First-principles data

ZnCd$_{7}$Se$_{5}$Te$_{3}$ in P3m1 was studied in HSE06, where its lattice constant a equals 4.416 Å and its lattice constant c equals 28.96 Å. Within r²SCAN, Ti substituting for Te in TeO3 in R-3c (1 in 8) is found to have a lattice constant a of 4.962 Å, a lattice constant c of 13.15 Å, a mean distance from the doped site to its 6 nearest neighbours of 1.930 Å and a change in volume per atom of 1.722 %. Within r²SCAN, the Hf-Au-Ag-Zn compound HfAuAgZn in Imm2 is found to have a lattice constant a of 4.609 Å, a lattice constant b of 4.611 Å, a lattice constant c of 6.517 Å, a density of 13.16 g/cm³, a mean distance to the nearest neighbour of 2.822 Å and a mean distance from Hf to its 8 nearest neighbours of 2.823 Å. beryllium calcium oxide (BeCaO$_{2}$) in I-42d was studied in HSE06, where its lattice constant a equals 5.013 Å, its lattice constant c equals 6.472 Å, its density equals 3.311 g/cm³, its mean distance to the nearest neighbour equals 1.828 Å, its shortest distance from Be to its first shell of neighbours equals 1.668 Å and its longest distance from Be to its first shell of neighbours equals 1.668 Å. Within r²SCAN, Ba2PdCuN in P4/mmm is found to have a lattice constant a of 5.658 Å and a lattice constant c of 3.680 Å. Within PBEsol, the Ti-Mn compound TiMn$_{2}$ in Fd-3m (magnetic configuration: parallel) is found to have a lattice constant a of 6.644 Å, a density of 7.147 g/cm³ and a mean distance to the nearest neighbour of 2.484 Å. Within r²SCAN, the Sr-Ni-Sn compound SrNiSn$_{3}$ in I4mm is found to have a lattice constant a of 4.752 Å, a lattice constant c of 10.89 Å, a density of 6.787 g/cm³ and a mean distance to the nearest neighbour of 2.714 Å. Experimentally, it has a = 4.74, c = 10.88 Å (diffraction). carbon disulfide (CS$_{2}$) in P4$_{2}$/mnm (at p = 2 GPa) was studied in HSE06+D3, where its lattice constant a equals 4.948 Å, its lattice constant c equals 5.740 Å, its density equals 1.799 g/cm³, its mean distance to the nearest neighbour equals 1.538 Å, its shortest distance from C to its first shell of neighbours equals 1.538 Å and its longest distance from C to its first shell of neighbours equals 1.538 Å. Experiment gives CS2 (phase not stated) at ambient pressure a density of 1.5539 g/cm³ (157.5 K). Within r²SCAN, Ga$_{2}$InP$_{2}$Sb in Imm2 is found to have a lattice constant a of 4.078 Å, a lattice constant b of 12.41 Å, a lattice constant c of 5.818 Å, a density of 4.941 g/cm³, a mean distance to the nearest neighbour of 2.444 Å and a shortest distance from Sb to its first shell of neighbours of 2.638 Å. Within r2SCAN+rVV10, Bi6Cu3S10I in Pnma is found to have a lattice constant a of 17.445 Å, a lattice constant b of 3.979 Å and a lattice constant c of 27.255 Å. Experimentally, it has a = 17.476, b = 4.008, c = 27.391 Å (296 K, diffraction, on the paper's own axes). Within r²SCAN, the Ba-Mg-Au-Ag compound BaMg$_{2}$AuAg in Fmm2 is found to have a lattice constant a of 6.361 Å, a lattice constant b of 6.389 Å, a lattice constant c of 12.73 Å, a density of 6.302 g/cm³, a mean distance to the nearest neighbour of 2.941 Å and a mean distance from Ba to its 16 nearest neighbours of 3.709 Å. Within r²SCAN, Mg substituting for Co (site 2 of 2) in FeCo2NiSe6 in R3 (1 in 6) (remark: doubtful) is found to have a lattice constant a of 6.202 Å, a lattice constant c of 16.08 Å, a mean distance from the doped site to its 6 nearest neighbours of 2.643 Å and a change in volume per atom of 7.153 %. Within r²SCAN, Al$_{8}$P$_{7}$As in R3m is found to have a lattice constant a of 3.891 Å, a lattice constant c of 76.26 Å, a density of 2.529 g/cm³ and a mean distance to the nearest neighbour of 2.376 Å. Al$_{2}$Cu$_{2}$PtIrHf$_{2}$ in P-4m2 was studied in r²SCAN, where its lattice constant a equals 4.430 Å, its lattice constant c equals 6.270 Å, its density equals 12.49 g/cm³ and its mean distance to the nearest neighbour equals 2.706 Å. A (10-10) surface slab of Zr$_{8}$NO$_{2}$ (film thickness ~12 Å, plane indexed on the ordered lattice) was studied in PBEsol, where its lattice constant a equals 5.029 Å, its lattice constant b equals 6.748 Å, its mean distance to the nearest neighbour equals 2.103 Å and its height between the outermost atoms equals 9.886 Å. Within LAK, cobalt carbonate (CoCO$_{3}$) in R-3c is found to have a lattice constant a of 4.694 Å and a lattice constant c of 14.990 Å. Experiment gives it a = 4.66, c = 14.979 Å (calcite structure, powder, 300 K, energy-dispersive XRD). Ga$_{2}$SiS in I-42d was studied in r²SCAN, where its lattice constant a equals 5.536 Å, its lattice constant c equals 11.24 Å, its density equals 3.850 g/cm³, its mean distance to the nearest neighbour equals 2.392 Å, its shortest distance from S to its first shell of neighbours equals 2.444 Å and its longest distance from S to its first shell of neighbours equals 2.444 Å. TmPt3 in Pm-3m was studied in B3LYP, where its lattice constant a equals 4.126 Å. Experimentally, it has a = 4.042 Å (ordered Cu3Au type). A-type praseodymium(III) oxide in P-3m1 was studied in revPBE+D3, where its lattice constant a equals 3.892 Å and its lattice constant c equals 6.080 Å. As measured, it has a = 3.85, c = 6 Å (powder X-ray diffraction). Within HSE06, silica (SiO$_{2}$) in P6$_{3}$22 (uniaxial strain ∥ [1-100]: -3%) is found to have a lattice constant a of 4.967 Å, a lattice constant c of 8.510 Å, a density of 2.171 g/cm³, a mean distance to the nearest neighbour of 1.604 Å, a shortest distance from O to its first shell of neighbours of 1.601 Å and a longest distance from O to its first shell of neighbours of 1.610 Å. When unstrained SiO2 (amorphous, fused quartz) is measured, the density is 2200 kg/m³, or 2.2 g/cm³ (298 K). When unstrained SiO2 (β-tridymite (intermediate), P6322) is measured, a = 5.01 Å. Within r²SCAN, the Sc-Ni-Sn compound ScNiSn in F-43m is found to have a lattice constant a of 6.138 Å. tetragonal diiron boride in I4/mcm was studied in r²SCAN, where its lattice constant a equals 5.091 Å and its lattice constant c equals 4.234 Å. Experiment gives Fe2B (I4/mcm) a = 5.078, c = 4.249 Å (tetragonal). Within r2SCAN+rVV10, WOF$_{3}$ in Cmcm (biaxially strained by +2.4% in the (100) plane) (remark: doubtful: two programs disagree under rVV10) is found to have a lattice constant a of 8.069 Å and a shortest distance from W to its first shell of neighbours of 1.850 Å. ScGaAl2N4 in P3m1 (at 3 GPa) was studied in r²SCAN, where its lattice constant a equals 3.200 Å, its lattice constant c equals 10.34 Å, its density equals 4.066 g/cm³, its mean distance to the nearest neighbour equals 1.921 Å, its shortest distance from N to its first shell of neighbours equals 1.886 Å and its longest distance from N to its first shell of neighbours equals 2.147 Å. potassium tin arsenide (K$_{2}$SnAs$_{2}$) in Ibam (uniaxial strain ∥ [010]: -1.6%) was studied in HSE06, where its lattice constant a equals 7.388 Å, its lattice constant b equals 13.26 Å, its lattice constant c equals 6.948 Å, its density equals 3.384 g/cm³, its mean distance to the nearest neighbour equals 2.914 Å and its shortest distance from K to its first shell of neighbours equals 3.342 Å. Within r2SCAN+D4, Zr2InC MAX phase in P63/mmc is found to have a lattice constant a of 3.357 Å and a lattice constant c of 14.998 Å. Experiment gives it a = 3.34, c = 14.91 Å (MAX phase). Within r2SCAN+D3(BJ), W-site Ir in 2H-tungsten diselenide (1-in-8 replacement) is found to have a lattice constant a of 3.301 Å, a lattice constant c of 13.05 Å, a mean distance from the doped site to its 6 nearest neighbours of 2.565 Å and a change in volume per atom of 0.543 %. the Nb-Ru-Al compound NbRu$_{2}$Al$_{3}$ in P4/mmm was studied in r²SCAN, where its lattice constant a equals 2.983 Å, its lattice constant c equals 9.712 Å, its density equals 7.227 g/cm³, its mean distance to the nearest neighbour equals 2.593 Å, its shortest distance from Al to its first shell of neighbours equals 2.519 Å and its longest distance from Al to its first shell of neighbours equals 2.983 Å. the Mg-Pt-Cu-Ga compound MgPtCuGa in F-43m was studied in r²SCAN, where its lattice constant a equals 6.141 Å, its density equals 10.12 g/cm³ and its mean distance to the nearest neighbour equals 2.659 Å. covellite copper monosulfide in P6$_{3}$/mmc was studied in SCAN, where its lattice constant a equals 3.760 Å and its lattice constant c equals 16.330 Å. In experiments on it, a = 3.794, c = 16.341 Å (covellite, single crystal, single-crystal XRD). Within r2SCAN+D3(BJ), Pt$_{2}$VS$_{2}$Se$_{4}$ in P3m1 (↑↓↑↓ spin stacking of (0001) planes) is found to have a lattice constant a of 3.592 Å, a lattice constant c of 16.09 Å, a density of 7.584 g/cm³ and a mean distance to the nearest neighbour of 2.469 Å. the Co-Pd-Pt compound CoPd$_{7}$Pt in Imm2 (without spin polarization) was studied in PBEsol, where its lattice constant a equals 3.833 Å, its lattice constant b equals 8.143 Å, its lattice constant c equals 8.140 Å, its density equals 13.06 g/cm³ and its mean distance to the nearest neighbour equals 2.664 Å.